With r2SCAN+U, we obtain for Fe2 O4 Sr1 (space group Cmmm) a mean atomic volume of 12.7 Å³/atom. In the lab, Fe2 O4 Sr1 (P21/c) shows a volume of 14.32 Å³/atom (diffraction). With DFT-HSE06, we obtain for ordered Sc0.5Al0.5N (space group Pna2_1) a computed lowest direct band-gap energy E_dir of 4.454 eV. Calculations on Hg2 I6 Pb1 (space group P1) with optB86b-vdW yield a computed band gap Eg of 1.30 eV. Calculations on cubic boron monoarsenide (external pressure of 2.5 GPa) with PET-OMat-S (machine-learned potential) yield an orientation-averaged phonon thermal conductivity at room temperature of 1087 W m⁻¹ K⁻¹ and a direction-averaged lattice contribution to the thermal conductivity at room temperature with every element isotopically pure of 1230 W m⁻¹ K⁻¹. When BAs (zincblende, F-43m) at ambient pressure is measured, the thermal conductivity is 1260 W/(m K) (single crystal, 298 K, isotopically pure 10B, highest of many spots, time-domain thermoreflectance). With DFT (LDA), we obtain for Mg2Pb (space group Fm-3m) a frequency of the lowest Γ-point optical mode (negative values denote imaginary frequencies) of 178.6 cm⁻¹. With DFT-r2SCAN, we obtain for La3 Pd4 Zn4 (space group Immm) a mass density of 8.14 g/cm³, a decomposition energy (negative if stable) of -11 meV atom⁻¹, a cohesive energy of the solid of 3.82 eV atom⁻¹ and a density of states at the Fermi level of 0.49 per eV per atom. With r2SCAN+U, we obtain for Ba2MnSiO6 (space group P21) a mass density of 5.13 g/cm³ and a decomposition energy (negative if stable) of 41 meV atom⁻¹. With r2SCAN+D4, we obtain for P4 S14 (space group P1) a formation enthalpy of -0.05 eV atom⁻¹.